DFT results

Compound, Space group, Case, experiment, Method, Remark, Result
Cd2ZnS3, P3m1, -, -, DFT (r2SCAN), -, lowest zone-center optical phonon frequency (negative if imaginary) 37.36 1/cm; average κL at 300 K 8.213 W m-1 K-1; phonon thermal conductivity perpendicular to the c-axis at 300 K 8.088 W m-1 K-1; phonon thermal conductivity along the c-axis at 300 K 8.463 W m-1 K-1; isotropic average of the lattice thermal conductivity tensor at 300 K in the absence of isotopic disorder 8.537 W m-1 K-1
MgMnRhPt, F-43m, -, -, DFT (PBEsol), -, calculated VBM–CBM gap 0.00 eV
SrVOSe2, C2/m, -, -, hybrid DFT (HSE06), -, calculated VBM–CBM gap 0.00 eV
C7H10O6, P21, -, -, r2SCAN+rVV10, -, bulk elastic modulus 16 GPa
LaOBr, P4/nmm, -, volume = 21.07 Å³/atom (diffraction), DFT (r2SCAN), -, mean atomic volume 21.9 Å^3/atom
Ba5In, P4/mmm, "+2.4% (100) biaxial strain, out-of-plane dimension fixed", -, HSE12, -, lowest zone-center optical phonon frequency (negative if imaginary) 19.54 1/cm
TiTaPt2, P4/mmm, -, -, DFT (r2SCAN), -, mean-field ordering temperature 363 K; Weiss constant θ 362 K
Ge9C5, R3m, -, -, DFT (PBEsol), -, formation energy 0.43 eV/atom
InZr4Te8, R-3m, -, -, r2SCAN+rVV10, -, per-atom electron population of the occupied In(5s) states 1.6; EF-referenced center of mass of the occupied In 5s partial DOS -4.27 eV; per-atom electron population of the occupied In(5p) states 1.4; per-atom electron population of the occupied Zr(4d) states 2.9; EF-referenced center of mass of the occupied Zr 4d partial DOS -2.96 eV; per-atom electron population of the occupied Te(5s) states 1.8
CaCoNpO6, P-31c, -, -, r2SCAN+U, -, E_above_hull 112 meV/atom; ρ_calc 6.20 g/cm3
Y7S8, Fm-3m, -, -, DFT (r2SCAN), -, mean atomic volume 22.4 Å^3/atom
BaCaMg, P4/nmm, -, -, DFT (r2SCAN), -, R(450 nm) 48 %; R(550 nm) 72 %; R(633 nm) 70 %; R(650 nm) 69 %
Sr2NiIr3Sn4, P-4m2, 119Sn Mössbauer effect, -, DFT (r2SCAN), -, average Mössbauer isomer shift (IS) referenced to CaSnO3 or SnO2 1.63 mm/s
orthorhombic-I HfO2, Pbca, temperature: 600 K, -, DFT (r2SCAN), -, cubic-to-harmonic force ratio in percent at classical thermal displacements 17; four-phonon percentage of the total scattering rate of heat-carrying phonons 5; 100 × κC/(κP + κC) 11
Ba2CaLaSe4, P2/m, -, -, r2SCAN+rVV10, -, R(450 nm) 16 %; R(550 nm) 11 %; R(633 nm) 8 %; R(650 nm) 7 %
ScPd3Sn2, Cmmm, -, -, DFT (r2SCAN), -, electric field gradient (EFG) Vzz at scandium nuclei 0.98 ×10²¹ V/m²; η of the EFG at Sc 0.33; Sc quadrupolar coupling magnitude 5.23 MHz; highest nuclear quadrupole resonance frequency of scandium 1.11 MHz
Co (10-10)–ML MoSSe (Se side down) interface, -, -, -, r2SCAN+rVV10 with HSE06 band edges, "this method failed a lab check: a barrier's change between two contacts, against spectra", electron Schottky barrier 0.795 eV; hole Schottky barrier 1.15 eV
Cd5MgSe4Te2, P3m1, -, -, hybrid DFT (HSE06), -, calculated VBM–CBM gap 1.07 eV
LuNiGa5, P4/mmm, -, -, DFT (PBEsol), -, mean atomic volume 16.3 Å^3/atom
Zr5Ga2Sb, I4/mcm, -, -, DFT (r2SCAN), "metallic, and in good metals electrons carry most of the heat", "bulk-to-shear modulus ratio 1.83; longitudinal wave velocity 5.35 km s⁻¹; speed of sound (transverse waves) 3.01 km s⁻¹; vm 3.35 km s⁻¹; Debye temperature 362 K; κL,min 0.83 W m-1 K-1"
GePb9, R3m, -, -, hybrid DFT (HSE06), -, calculated VBM–CBM gap 0.00 eV
melilite-type Y2Be2GeO7, -, -, -, DFT (r2SCAN), -, E_above_hull 0.0 meV/atom; cohesive energy 6.43 eV/atom; ρ_calc 4.83 g/cm3
Ni3ZnB, P63/mmc, -, -, DFT (r2SCAN), -, Zn quadrupolar coupling magnitude 8.86 MHz; highest nuclear quadrupole resonance frequency of zinc 2.66 MHz; electric field gradient (EFG) Vzz at boron nuclei 0.52 ×10²¹ V/m²; η of the EFG at B 0.00; B quadrupolar coupling magnitude 0.509 MHz; highest nuclear quadrupole resonance frequency of boron 0.254 MHz
Sr2Mn2OSe2F2, I4/mmm, -, -, r2SCAN shifted to the HSE06 gap, -, ordinary-ray index of refraction at a wavelength of 589 nm 2.25; real part of the refractive index for E ∥ c at 589 nm 2.13